First-principles data

[hybrid DFT (HSE06)] In₂CuSe₂S₂ (C2): theoretical VBM–CBM gap = 0.00 eV
[DFT (r2SCAN)] Al₄ZnCa₃ (Pmmn): Drude plasma energy ħΩ_p = 2.59 eV, Fermi velocity vF (rms) = 5.23 ×10⁵ m/s, ρλ = 42.0 ×10⁻¹⁶ Ω m², smallest intraband plasma frequency = 1.73 eV, maximum plasma frequency = 3.26 eV, ρλ product along the best axis = 33.1 ×10⁻¹⁶ Ω m²
[DFT (r2SCAN)] Pd2CuAg6 (C2/m): mean net atomic charge of Pd from Bader analysis = -0.17 e, mean net atomic charge of Cu from Bader analysis = 0.15 e, mean net atomic charge of Ag from Bader analysis = 0.03 e
[r2SCAN+rVV10 shifted to the HSE06 gap] GdRbS₂ (R3̄m): refractive index in the long-wavelength limit = 2.17, high-frequency dielectric constant = 4.71, n at 589 nm = 2.28, optical anisotropy Δn in the long-wavelength limit = 0.099, birefringence (λ = 589 nm) = 0.128, Abbe coefficient = 14
[r2SCAN shifted to the HSE06 gap] NdOHSe (P2₁/m) (remark: 4f levels left out): photon energy hν at the 1 per micron onset of direct absorption = 3.55 eV, theoretical optical absorption onset relative to Eg = 0.53 eV, photon energy hν at the 10 per micron onset of direct absorption = 3.93 eV, α_dir(589 nm) = 0.00 per μm, ideal PCE at 0.5 μm absorber thickness (direct transitions only) = 0.9 %
[DFT (r2SCAN)] ZnAu₂La₂ (P4/mbm): principal EFG component Vzz at the La site = 2.53 ×10²¹ V/m², magnitude of e²qQ/h at the La site = 12.6 MHz, highest zero-field quadrupole resonance frequency of the La nuclei = 2.70 MHz, principal EFG component Vzz at the Zn site = 2.26 ×10²¹ V/m², Zn-site field-gradient asymmetry parameter = 0.00
[r2SCAN with HSE06 band edges] TiC–AlN(0001̄) interface (remark: this method failed its lab check): Schottky barrier Φn = 0.29 eV, Schottky barrier Φp = 5.32 eV
[DFT (r2SCAN)] Sc2MgC (P4/nmm): net spin moment = 0.00 μB per atom
[DFT (r2SCAN)] PdRb₂S₂ (Immm): minimum optical phonon frequency ω_min at the Γ point (imaginary modes negative) = 58.40 cm^-1, average high-frequency dielectric constant = 5.093, polarization-averaged long-wavelength refractive index = 2.257
[DFT-LDA] Ti2ZrSe2Te4 (P3m1): density of states within about 0.2 eV of the Fermi energy = 0.787 states/eV per atom
[r2SCANh] ordered Cd₀.₂₅Zn₀.₇₅O (P4̄m2), under uniaxial strain of -0.5% in the [001] direction: theoretical Eg (direct) = 1.503 eV; vs lab value: Cd0.25Zn0.75O (alloy, P63mc): band gap 2.46 eV (film, near-band-edge luminescence)
[hybrid DFT (HSE06)] Cs4La3BiS8 (R-3m): theoretical band gap including spin-orbit coupling = 2.79 eV
[DFT (r2SCAN)] Ga₆RhCa₂ (C2/m): intensity reflection coefficient at 450 nm = 58 %, intensity reflection coefficient at 550 nm = 62 %, intensity reflection coefficient at 633 nm = 63 %, intensity reflection coefficient at 650 nm = 63 %
[r2SCAN+DMFT at 600 K, paramagnetic] pyrochlore Mo₂Gd₂O₇, double counting: following, kelvin: 600: gap in the paramagnetic DMFT spectral function = 0.0 eV, largest long-lived local moment of the paramagnet along a single axis from dynamical mean-field theory = 1.70 Bohr magnetons, largest instantaneous local magnetic moment along one axis from DMFT = 2.15 Bohr magnetons
[DFT (r2SCAN)] Ta₃Mg₅N₈ (R3̄m): incompressibility = 212 GPa
[r2SCAN+rVV10 shifted to the HSE06 gap] AgGdBaSe₃ (Cmcm): theoretical optical absorption onset relative to Eg = 0.44 eV, photon energy hν at the 10 per micron onset of direct absorption = 3.21 eV, α_dir(589 nm) = 0.00 per μm, ideal PCE at 0.5 μm absorber thickness (direct transitions only) = 9.1 %